Computed values

We ran TASK on hexagonal NbNiAs (P-62m) and found that its calculated band gap is 0.0 eV.
We ran r2SCAN on neutral interstitial silicon in rhombohedral PtAl₄Si (R-3m) (supercell of 24 atoms) and found that its largest shift of a host atom is 0.312 Å.
When trigonal ordered Ba₁.₅Ca₀.₅GeO₃ (P-3m1) is calculated with r2SCAN, the distance to the next valence band is 1.09 eV.
When hexagonal Hf₃AlB₈ (P6/mmm) is calculated with r2SCAN, the plasma frequency is 4.05 eV, the rms Fermi velocity is 6.94 ×10⁵ m/s, the resistivity times mean free path is 22.4 ×10⁻¹⁶ Ω m², the lowest plasma frequency is 3.57 eV, the highest plasma frequency is 4.26 eV and the resistivity times mean free path along best axis is 19.6 ×10⁻¹⁶ Ω m².
When orthorhombic LaAu₂Al₅ (Immm) is calculated with r2SCAN, the plasma frequency is 4.09 eV, the rms Fermi velocity is 6.16 ×10⁵ m/s, the resistivity times mean free path is 19.5 ×10⁻¹⁶ Ω m², the lowest plasma frequency is 3.67 eV, the highest plasma frequency is 4.76 eV and the resistivity times mean free path along best axis is 15.1 ×10⁻¹⁶ Ω m².
When triclinic TiCl₃ (P-1) is calculated with r2SCAN+U+rVV10, the Neel temperature is 5.5 K, the mean field temperature is 37 K, the Curie Weiss temperature is -24 K, the magnon bandwidth is 13 meV, the fastest magnon speed is 4.0 km/s and the slowest magnon speed is 1.2 km/s.
When C15H17NO2S (P-1) is calculated with r2SCAN+rVV10 shifted to the HSE06 gap, the onset of direct absorption at 1 per μm is 4.49 eV, the calculated onset above band gap is 0.01 eV, the onset of direct absorption at 10 per μm is 4.51 eV, the direct absorption at 589 nm is 0.00 per μm and the efficiency of an ideal solar cell 0.5 μm thick by direct absorption is 0.0 %.
We ran r2SCAN + spin-orbit coupling on holes in Sc3IrC4 (C2/m) (remark: The undoped crystal's own electrons and holes change the coefficient by 10 μV/K or more up to 10²¹ per cm³ at 300 K, up to 10²¹ at 600 K and up to 10²¹ at 900 K, and the second set's often at heavier doping and lower temperature too. Those values hang on the overlap, and on giving electrons and holes the same relaxation time. r2SCAN can close a real gap) and found that its Seebeck coefficient at 300 K (doping 1e+18 per cm³) is 26 μV/K, its Seebeck coefficient at 300 K (doping 1e+19 per cm³) is 26 μV/K, its Seebeck coefficient at 300 K (doping 1e+20 per cm³) is 27 μV/K and its Seebeck coefficient at 300 K (doping 1e+21 per cm³) is 29 μV/K.
When Ta2Nb5 (I4/mmm) (+2% biaxial strain in the (001) plane) is calculated with OFR2, the density of states within about 0.2 eV of the Fermi level is 1.511 states/eV per atom.
When tetragonal Fe₂PdAl₃(100) surface (P4/mmm) (terminated by 3 Al, with Fe₂Pd beneath) is calculated with r2SCAN, the work function is 3.4 eV.
We ran r2SCAN on monoclinic LiTlTc₂O₈ (C2/m) and found that its field gradient Vzz (Li) is -0.048 ×10²¹ V/m², its field gradient's asymmetry (Li) is 0.31, its quadrupole coupling size (Li) is 0.047 MHz, its highest NQR line (Li) is 0.024 MHz, its field gradient Vzz (Tl) is -10.8 ×10²¹ V/m² and its field gradient's asymmetry (Tl) is 0.11.
We ran r2SCAN on MoPd6Cu (P4/mmm) and found that its formation energy is -0.1 eV per atom.
When Li2Sb (P-62c) is calculated with r2SCAN, the permittivity at 633 nm (ε1) is 0.41 and the permittivity at 633 nm (ε2) is 5.9.
When monoclinic BiSiF₇ (P2₁) is calculated with r2SCAN, the electrons per atom (filled shells, Bi 6s) is 1.9, the band centre from the valence band top (filled shells, Bi 6s) is -6.47 eV, the electrons per atom (filled shells, Bi 6p) is 0.9, the band centre from the valence band top (filled shells, Bi 6p) is -4.02 eV, the electrons per atom (filled shells, Si 3p) is 0.6 and the band centre from the valence band top (filled shells, Si 3p) is -4.63 eV.
We ran HSE06 on Al5P3Se3 (Cm) and found that its net magnetic moment is 0.0 μB per atom.
We ran r2SCAN on Heusler Co₂NbGa and found that its magnetisation is 0.45 T and its spin polarisation at Fermi level is 100 %. In experiments on it, the saturation moment per atom is 0.4525 μB (5 K, SQUID magnetometry).
We ran r2SCAN+rVV10 on tetragonal ordered Cd₀.₆Hg₀.₄Te (I-4m2) and found that its calculated smallest direct gap is 0.398 eV.
We ran r2SCAN and r2SCAN+rVV10 on trigonal Ca₂Ga₂Se₂S₃ (P-3m1) and found that its electronic permittivity is 5.47, its ionic permittivity is 4.29, its refractive index is 2.34, its birefringence is 0.133, its reflectance below the gap is 0.161 and its electronic polarisability is 30.9 Å³ per formula unit.
We ran r2SCAN on Nd4O4Se3 (Amm2) and found that its mean Bader charge (Nd) is 2.10 e, its mean Bader charge (O) is -1.40 e and its mean Bader charge (Se) is -0.94 e.
When orthorhombic Ca₄Bi₆O₁₃ (Amm2) is calculated with r2SCAN, the gap slope with pressure is -20.5 meV/GPa, the calculated gap slope with log volume is 1.28 eV and the hydrostatic bulk modulus is 62.5 GPa.
We ran r2SCAN shifted to the HSE06 gap on Li3RuCl8 (C222) and found that its calculated onset above band gap is 0.02 eV, its onset of direct absorption at 10 per μm is 1.31 eV, its direct absorption at 589 nm is 13 per μm and its efficiency of an ideal solar cell 0.5 μm thick by direct absorption is 28.7 %.
We ran HSE06 on rhombohedral Au₄Zn (R-3m) and found that its calculated band gap is 0.0 eV.
We ran r2SCAN+rVV10 on tetragonal In₂SnBi(103) surface (P4mm) and found that its surface energy is 0.5 J/m².
When monoclinic Y₆AgSe₅ (C2/m) is calculated with r2SCAN, the reflectance (450 nm) is 28 %, the reflectance (550 nm) is 47 %, the reflectance (633 nm) is 59 % and the reflectance (650 nm) is 59 %.
When rhombohedral ordered Hg₀.₅Cd₀.₅Se (R3m) is calculated with r2SCAN (remark: without LO-TO splitting), the highest zone-center phonon frequency is 186 cm⁻¹.
When an oxygen vacancy in tetragonal Sr₂TiO₃F₂ (P4/nmm) (4f site at (0.75, 0.25, 0.29)) is calculated with r2SCAN with HSE06 band edges (remark: further charges may be stable), the emission width at 300 K (hole capture at charge +1) is 0.67 eV.
When trigonal BaLuPd₂Ga₂ (P-3m1) is calculated with HSE06, the formation energy is -0.8 eV per atom.
We ran r2SCAN on orthorhombic WPt₂(031) surface (Immm) and found that its surface energy is 2.5 J/m².
When monoclinic MgNi₄O₅(O₂)₂ (P2/c) is calculated with r2SCAN+U, the hole mass (at 16° from the normal to the ab plane) is 0.39 m_e, the hole mass (at 16° from a) is 3.1 m_e and the hole mass (along b) is 13 m_e.
When electrons in the conduction band of monoclinic Sr₂CaWO₆ is calculated with HSE06 + spin-orbit coupling, the Seebeck coefficient at 600 K (doping 1e+18 per cm³) is -691 μV/K, the Seebeck coefficient at 600 K (doping 1e+19 per cm³) is -494 μV/K, the Seebeck coefficient at 600 K (doping 1e+20 per cm³) is -304 μV/K and the Seebeck coefficient at 600 K (doping 1e+21 per cm³) is -143 μV/K.
We ran PBEsol on orthorhombic NiGe (Pnma) (+1.5% uniaxial strain along [010]) and found that its volume is 13 Å³ per atom. In experiments on unstrained NiGe (Pnma), the volume is 13.40 Å³/atom (diffraction).
We ran r2SCAN shifted to the HSE06 gap on tetragonal La₂ZrN₂Se₂ (I4/mmm) and found that its refractive index at long wavelengths is 2.86, its electronic permittivity is 8.17, its refractive index at 589 nm is 3.11, its birefringence at long wavelengths is 0.024, its birefringence at 589 nm is 0.153 and its onset of direct absorption at 1 per μm is 1.61 eV.